{"compound": "rhombohedral SnNS3", "space_group": "R-3", "system": "-3.6% [11-20] uniaxial strain", "method": "vdW-DF-cx", "calculated E_g [eV]": 0.00}
{"compound": "cubic IrNbTaHf", "space_group": "F-43m", "method": "DFT-r2SCAN", "nearest-neighbour Hf–Ir distance [Å]": 2.82, "nearest-neighbour Hf–Nb distance [Å]": 2.82, "nearest-neighbour Ta–Nb distance [Å]": 2.82}
{"compound": "tetragonal BeMgS2", "space_group": "I-42d", "system": "Li replacing Mg", "method": "r²SCAN with HSE06 band edges", "no. of unpaired electrons for defect charge +1": 0.00, "no. of unpaired electrons for defect charge 0": 1, "no. of unpaired electrons for defect charge -1": 0.00}
{"compound": "rhombohedral Ga2InBAs4", "space_group": "R3m", "system": "-1.6% isotropic strain within the (0001) plane", "method": "PET-MAD-S 1.6 (machine-learned potential)", "remark": "without LO-TO splitting", "highest-frequency Γ mode without LO–TO splitting [1/cm]": 622}
{"compound": "tetragonal CuNi4", "space_group": "I4/m", "method": "DFT-r2SCAN", "bare intraband plasma frequency ħω_p [eV]": 6.00, "position of the lowest plasmon resonance [eV]": 4.97, "width of the transparent region above the plasmon frequency [eV]": 0.00, "localised surface plasmon Q factor (−ε_1/ε_2) for 633 nm light": 0.74, "solar-weighted absorptance of an optically thick sample [%]": 26, "T_lum (film thickness 10 nm) [%]": 22}
{"compound": "monoclinic V2Be3O8", "space_group": "C2", "system": "temperature: 300", "method": "Boltzmann equation in the hybrid HSE06", "average lattice thermal conductivity at 300 K from the Boltzmann transport equation (HSE06) [W/m-K]": 20.03, "phonon thermal conductivity κ_ph at 300 K in the direction of poorest heat conduction, calculated with HSE06 [W/m-K]": 17.9, "anisotropy factor κ_lat(max)/κ_lat(min) at T = 300 K from the BTE with the HSE06 hybrid functional": 1.22, "mean ratio of phonon linewidth to phonon frequency at 300 K from the Boltzmann equation with HSE06 force constants [%]": 0.75, "κ_C/(κ_P + κ_C) at 300 K (phonon BTE, HSE06) [%]": 1.25}
{"compound": "orthorhombic Ag4Be2SiGeS8", "space_group": "Amm2", "method": "LAK", "remark": "doubtful", "directional harmonic mean hole mass ⟨1/m_h*⟩⁻¹ [m_e]": 0.670}
{"compound": "zirconium ditelluride (0001) (P-3m1) deposited on gallium phosphide (111)B (F-43m)", "method": "r²SCAN+rVV10", "shortest nearest-neighbor distance across the interface [Å]": 2.64, "dipole potential step across the interface [eV]": 0.0670}
{"compound": "rhombohedral BN", "expt.": "BN (F-43m): volume 5.91 Å³/atom (diffraction)", "method": "rev-vdW-DF2", "cell volume per atom [A^3/atom]": 8.9}
{"compound": "tetragonal AlWNbTi", "space_group": "P4mm", "system": "at p = 2.5 GPa", "method": "DFT-r2SCAN", "minimum optical phonon frequency ω_min at the Γ point (imaginary modes negative) [1/cm]": 156.2}
{"compound": "triclinic VZnF6", "space_group": "P-1", "method": "r²SCAN+U", "energy above the convex hull [meV atom⁻¹]": 0.0, "ρ [g/cc]": 3.88}
{"compound": "monoclinic VInSe2", "space_group": "Cm", "method": "r²SCAN+rVV10 shifted to the HSE06 gap", "calculated blueshift of the absorption onset from the bandgap [eV]": 0.22, "direct absorption onset at α = 10 μm⁻¹ [eV]": 0.93, "α_dir(589 nm) [per μm]": 33, "ideal solar cell efficiency η (thickness L = 0.5 μm, direct absorption) [%]": 9.4}
{"compound": "rhombohedral BaRuB2O6", "space_group": "R-3", "method": "DFT-r2SCAN", "mean atoms-in-molecules (AIM) charge on Ba [e]": 1.69, "mean atoms-in-molecules (AIM) charge on Ru [e]": 2.00, "mean atoms-in-molecules (AIM) charge on B [e]": 2.41, "mean atoms-in-molecules (AIM) charge on O [e]": -1.42}
{"compound": "amorphous Ti71Nb29 oxide", "method": "r²SCAN+rVV10", "remark": "a learned potential made the glass", "specific heat capacity in the harmonic approximation at 100 K [J/g·K]": 0.224, "specific heat capacity in the harmonic approximation at 150 K [J/g·K]": 0.357, "specific heat capacity in the harmonic approximation at 200 K [J/g·K]": 0.462, "specific heat capacity in the harmonic approximation at 250 K [J/g·K]": 0.542, "specific heat capacity in the harmonic approximation at 300 K [J/g·K]": 0.601, "specific heat capacity in the harmonic approximation at 400 K [J/g·K]": 0.678}
{"compound": "Ni2Rh2AsP", "space_group": "P4mm", "method": "DFT-r2SCAN", "size of the As NMR quadrupolar coupling C_Q [MHz]": 32.4, "frequency of the uppermost As NQR line [MHz]": 16.2, "EFG V_zz (P) [×10²¹ V/m²]": -2.22, "quadrupole asymmetry parameter for phosphorus": 0.00}
{"compound": "Bi3Te2Se2", "space_group": "C2/m", "method": "r²SCAN+rVV10", "color coordinate L*": 79, "a* coordinate in CIELAB color space": -1, "CIELAB b*": -1, "CIELAB chroma C*": 1}